First-principles data

DFT-r2SCAN predicts that SrAu4ZnIn (I-4m2) has a width of the hyperbolic region of 0.00 eV and an avg. Im ε_inter for λ from 800 to 2500 nm of 45.

r2SCAN+rVV10 predicts that SrIn2Se4 (Cccm) has a Sr-projected mean phonon frequency of 96 cm^-1, an In-projected mean phonon frequency of 125 cm^-1 and a Se-projected mean phonon frequency of 136 cm^-1.

DFT-r2SCAN predicts that CrMnB4 (Immm) has a partial DOS of Cr 3d states at E_F per eV and Cr atom of 0.73, a partial DOS of Mn 3d states at E_F per eV and Mn atom of 0.46 and a partial DOS of B 2p states at E_F per eV and B atom of 0.10.

DFT-r2SCAN predicts that CoTi4Se8 (C2/m) has a minimum Ti–Se interatomic distance of 2.52 angstrom and a minimum Co–Se interatomic distance of 2.54 angstrom.

r2SCAN+rVV10 gives LiSr3Bi2H (Pnma) a hull distance of 0.0 meV atom⁻¹, an atomization energy per atom of 3.14 eV atom⁻¹, a ρ_calc of 5.67 g/cc and a formation energy per atom including spin-orbit coupling of -1.000 eV atom⁻¹.

DFT-HSE06 predicts that CdMoF6 (R-3) (remark: doubtful: it includes the strain energy of another functional's geometry) has a formation energy of -2.52 eV atom⁻¹.

r2SCAN with HSE06 band edges gives K_Ba in orthorhombic Ba2SiO4 (Pnma) (site 4c at 0.34 0.25 0.92, in the growth that favours it most) (remark: further charges may be stable) a formation energy in the +1 charge state with the Fermi level at the valence band maximum of 1.46 eV, a formation energy in the 0 charge state with the Fermi level at the valence band maximum of 0.98 eV and a formation energy in the -1 charge state with the Fermi level at the valence band maximum of 2.10 eV.

DFT-r2SCAN gives Ti3TaFe (C2/m) an electronic density of states at the Fermi level N(E_F) of 1.12 per eV per atom.

r2SCAN+rVV10 with HSE06 band edges predicts that Po_i in GaPoBr (P2_1/c) (remark: further charges may be stable) has a (2+/0) level relative to the valence band maximum of 0.81 eV and a (2+/0) level's depth below the conduction band minimum of 1.39 eV.

HSE12s gives VTe2 (P6_3mc) a calculated band-gap energy of 0.00 eV.

DFT-HSE06 predicts that α-Ca(BH4)2 (Fddd) has a calculated E_g (direct) of 6.29 eV and a calculated fundamental gap including spin–orbit effects of 6.29 eV.

DFT-r2SCAN gives Sc2WSi2 (P4/mbm) a bare plasma frequency ω_pl of 3.09 eV, an rms band velocity at the Fermi level of 3.59 ×10⁵ m/s, a ρλ of 19.6 ×10⁻¹⁶ Ω m², a ħω_p,min of 3.04 eV, a largest principal plasma frequency of 3.11 eV and a product of resistivity and electron mean free path along the most favourable axis of 19.5 ×10⁻¹⁶ Ω m².

PBE0 predicts that Ba2Sn3O8 (C2/m) has a clamped-ion dielectric permittivity ε(∞) of 3.36, a lowest zone-centre optical mode frequency of 97 cm^-1 and a max. Gamma-point phonon frequency (incl. LO/TO splitting) of 645 cm^-1.

DFT-r2SCAN predicts that VMnFe6 (Pm-3) has a L* of 80, an a* of 3, a b* coordinate in CIELAB colour space of 1 and a CIELAB chroma C* of 3.

r2SCAN+rVV10 predicts that BaScSb (I4/mmm) has a local magnetic moment on Ba of 0.07 μ_B, a local magnetic moment on Sc of 0.48 μ_B and a local magnetic moment on Sb of -0.03 μ_B.

r2SCAN+SOC predicts that SbAs3Se6 (P21/m) (remark: The undoped crystal's own electrons and holes change the coefficient by 10 μV/K or more up to 10¹⁸ per cm³ at 600 K and up to 10¹⁹ at 900 K, and the second set's often at heavier doping and lower temperature too. Those values, of which some even have their sign reversed, hang on the gap, and on giving electrons and holes the same relaxation time. r2SCAN usually makes a gap too narrow. HSE06 gives these bands a gap of 0.91 eV) has an intrinsic conductivity per relaxation time σ/τ at 300 K along the least conductive axis of 4.7e-06 ×10¹⁸ per Ω m s, an intrinsic conductivity per relaxation time σ/τ at 600 K along the least conductive axis of 0.0044 ×10¹⁸ per Ω m s and an intrinsic conductivity per relaxation time σ/τ at 900 K along the least conductive axis of 0.051 ×10¹⁸ per Ω m s.

DFT-r2SCAN predicts that Ca3Fe2Ni4 (C2/m) has a resistivity × MFP, worst axis of 63.7 ×10⁻¹⁶ Ω m².

DFT-r2SCAN gives Sr4Ir3C5 (C2/m) an elastic tensor component C44 of 33.0 GPa, an elastic tensor component C55 of 63.8 GPa, an elastic tensor component C66 of 14.9 GPa, an elastic tensor component C15 of -14.7 GPa, an elastic tensor component C25 of -2.2 GPa and an elastic tensor component C35 of -18.1 GPa.

DFT-r2SCAN predicts that PbPuRuO6 (P-31c) has an electron mass m* in the basal (ab) plane of 12 m0.

r2SCAN+U gives MnZrSnO6 (P4_2nm) (remark: without LO-TO splitting) a highest phonon wavenumber at q = 0 (without LO–TO splitting) of 778 cm^-1.

DFT-r2SCAN predicts that MoPt2GeSi2 (Pmc2_1) has a mean Bader charge on molybdenum atoms of 0.42 e, a mean Bader charge on platinum atoms of -0.96 e, a mean Bader charge on germanium atoms of 0.48 e and a mean Bader charge on silicon atoms of 0.51 e.

r2SCAN+rVV10 shifted to the HSE06 gap predicts that K4BiH (Cmcm) has a zero-frequency electronic refractive index of 2.50, a clamped-ion dielectric permittivity ε(∞) of 6.23, a refractive index n (λ = 589 nm) of 2.84, a static electronic birefringence of 0.094, a birefringence at a wavelength of 589 nm of 0.156 and a direct optical absorption onset E_onset at 1 μm⁻¹ of 1.58 eV.

r2SCAN with HSE06 band edges gives C on O's site in B-type Sc2O3 (C2/m) (site 2a at 0 0 0) (remark: further charges may be stable) a no. of unpaired e⁻ (charge -2) of 0.00.

AM05 predicts that KO2Cl (Cmcm) has a volume per atom of 18.9 Å³ per atom. In experiments on it, the volume is 18.07 Å³/atom (293 K, diffraction).